Simulation summary

Formula; Space group; System; expt.; Method; Result
TaPd; P4/nmm; calcium on the tantalum site, 1/16 substitution; -; r2SCAN; "lattice constant a 3.293 Å; lattice constant c 6.125 Å; mean distance from the doped site to its 14 nearest neighbours 3.040 Å; change in volume per atom 1.284 %"
Ga2PN; P4/mmm; (001) in-plane biaxial strain of +2.4%; -; r2SCAN; "lattice constant a 3.437 Å; lattice constant c 4.662 Å; density 5.560 g/cm³; mean distance to the nearest neighbour 2.331 Å; shortest distance from P to its first shell of neighbours 2.331 Å; longest distance from P to its first shell of neighbours 2.430 Å"
In4AlAs4Sb; I-4m2; -; -; r2SCAN; "lattice constant a 4.316 Å; lattice constant c 30.57 Å"
Ag3Sn; Pm-3m; Cd substituting for Ag, 1 in 24; -; r2SCAN; "lattice constant a 4.239 Å; mean distance from the doped site to its 12 nearest neighbours 3.024 Å; change in volume per atom 0.904 %"
SrZn2Sb2; P-3m1; +1.2% uniaxial deformation along [1-100]; unstrained SrZn2Sb2 (P-3m1): a = 4.5, c = 7.716 Å (polycrystal, powder X-ray diffraction); r2SCAN; "lattice constant a 4.549 Å; lattice constant c 7.710 Å; density 5.593 g/cm³; mean distance to the nearest neighbour 2.838 Å; shortest distance from Zn to its first shell of neighbours 2.711 Å; longest distance from Zn to its first shell of neighbours 2.792 Å"
Y2ZnIn; Fm-3m; -; -; r2SCAN; "lattice constant a 7.340 Å; density 6.013 g/cm³; mean distance to the nearest neighbour 3.178 Å; shortest distance between two atoms 3.178 Å"
defect chalcopyrite CdIn2Te4; -; -; a = 6.205, c = 12.401 Å (X-ray diffraction); r²SCAN+D4; "lattice constant a 6.317 Å; lattice constant c 12.511 Å"
Ta; Im-3m; -; a = 3.303 Å (293 K, X-ray diffraction); HSEsol; lattice constant a 3.280 Å
BaLaTi2O5; P4/mmm; -; -; r2SCAN; "lattice constant a 3.986 Å; lattice constant c 7.660 Å; density 6.167 g/cm³; mean distance to the nearest neighbour 2.159 Å"
WCoRu3; Cm; +0.5% uniaxial deformation along [001]; -; r2SCAN; "lattice constant a 8.442 Å; lattice constant b 3.754 Å; lattice constant c 5.989 Å; density 13.50 g/cm³; mean distance to the nearest neighbour 2.600 Å; shortest distance from W to its first shell of neighbours 2.593 Å"
InGaAsSb; Pmn2_1; -; -; r2SCAN; "lattice constant a 4.307 Å; lattice constant b 8.720 Å; lattice constant c 6.071 Å; density 5.552 g/cm³; mean distance to the nearest neighbour 2.563 Å"
TiIn2AlO6; R3; (0001) in-plane biaxial strain of -2%; -; r2SCAN; "lattice constant a 5.149 Å; lattice constant c 14.03 Å; density 6.193 g/cm³; mean distance to the nearest neighbour 1.960 Å; shortest distance from In to its first shell of neighbours 2.100 Å; longest distance from In to its first shell of neighbours 2.295 Å"
CsCl-type RuAl; -; -3% uniaxial deformation along [111]; "unstrained RuAl (Pm-3m): a = 2.992 Å (quoted from Fleischer et al.); unstrained RuAl (CsCl type (B2), Pm-3m): density 7.87 g/cm³ (theoretical density)"; r2SCAN; "lattice constant a 2.967 Å; density 8.147 g/cm³; mean distance to the nearest neighbour 2.505 Å; shortest distance from Al to its first shell of neighbours 2.505 Å; longest distance from Al to its first shell of neighbours 2.591 Å; mean transverse strain 0.724 %"
α-Sc; -; -; a = 3.31, c = 5.28 Å (hexagonal); LDA; "lattice constant a 3.231 Å; lattice constant c 4.984 Å"
α-MoSi2; I4/mmm; -; a = 3.2, c = 7.86 Å (C11b); vdW-DF-cx; "lattice constant a 3.203 Å; lattice constant c 7.847 Å"
In3PAsSb; Imm2; -; -; r2SCAN; "lattice constant a 4.381 Å; lattice constant b 4.381 Å; lattice constant c 18.53 Å; density 5.342 g/cm³; mean distance to the nearest neighbour 2.651 Å"